Computed values

1. GaBNP [P3m1]: PBEsol on HSE06 bands + spin-orbit coupling isotropic average of the electron mobility at T = 300 K 1074 cm²/Vs, μ<sub>e</sub>,ab (300 K) 930.6 cm²/Vs, c-axis electron mobility at 300 K 1360 cm²/Vs, average electron mobility μ<sub>e</sub> parallel to the strain plane at 300 K 1145 cm²/Vs, out-of-plane electron mobility at 300 K under in-plane strain 930.6 cm²/Vs, hole mobility at 300 K averaged over x, y and z 211.4 cm²/Vs
2. ScGa<sub>2</sub>AlN<sub>4</sub> [Amm2], -0.75% uniaxial strain along [100]: PBEsol on HSE06 bands + spin-orbit coupling isotropic average of the electron mobility at T = 300 K 1056 cm²/Vs, electron mobility along the stress direction at 300 K 1064 cm²/Vs, electron mobility μ<sub>e</sub> at 300 K averaged over directions normal to the stress axis 1053 cm²/Vs, hole mobility at 300 K averaged over x, y and z 27.31 cm²/Vs, hole mobility along the stress direction at 300 K 13.62 cm²/Vs, mean transverse hole mobility μ<sub>h</sub> (⊥ loading axis, T = 300 K) 34.15 cm²/Vs
3. GaAlN2 [R-3m], +1.5% uniaxial strain along [0001]: PBEsol on HSE06 bands + spin-orbit coupling isotropic average of the electron mobility at T = 300 K 526.3 cm²/Vs, electron mobility along the stress direction at 300 K 505.6 cm²/Vs, electron mobility μ<sub>e</sub> at 300 K averaged over directions normal to the stress axis 536.6 cm²/Vs [measured: Al0.5Ga0.5N (alloy, P63mc): electron mobility = 33.6 cm²/(V s) (film, doped, 1.4e+18 carriers per cm³, 295 K, Hall mobility, van der Pauw Hall effect)]
4. defect chalcopyrite mercury gallium sulfide [I-4]: PBEsol on HSE06 bands + spin-orbit coupling isotropic average of the electron mobility at T = 300 K 214.4 cm²/Vs, μ<sub>e</sub>,ab (300 K) 228.8 cm²/Vs, c-axis electron mobility at 300 K 185.7 cm²/Vs, hole mobility at 300 K averaged over x, y and z 10.98 cm²/Vs, μ<sub>h</sub>,ab (300 K) 11.01 cm²/Vs, mobility of holes in the c direction at 300 K 10.93 cm²/Vs
5. beta-trimagnesium diarsenide [P-3m1]: PBEsol on HSE06 bands + spin-orbit coupling isotropic average of the electron mobility at T = 300 K 189.7 cm²/Vs, μ<sub>e</sub>,ab (300 K) 179.3 cm²/Vs, c-axis electron mobility at 300 K 210.6 cm²/Vs, hole mobility at 300 K averaged over x, y and z 140.6 cm²/Vs, μ<sub>h</sub>,ab (300 K) 55.05 cm²/Vs, mobility of holes in the c direction at 300 K 311.8 cm²/Vs
6. ScGaAlN<sub>3</sub> [P3m1], +1.5% biaxial strain in the (0001) plane: PBEsol on HSE06 bands + spin-orbit coupling isotropic average of the electron mobility at T = 300 K 188.8 cm²/Vs, average electron mobility μ<sub>e</sub> parallel to the strain plane at 300 K 192.2 cm²/Vs, out-of-plane electron mobility at 300 K under in-plane strain 182.0 cm²/Vs, hole mobility at 300 K averaged over x, y and z 99.63 cm²/Vs, mean μ<sub>p</sub> within the strained plane at T = 300 K 32.23 cm²/Vs, p-type carrier mobility at 300 K, perpendicular to the plane of applied strain 234.4 cm²/Vs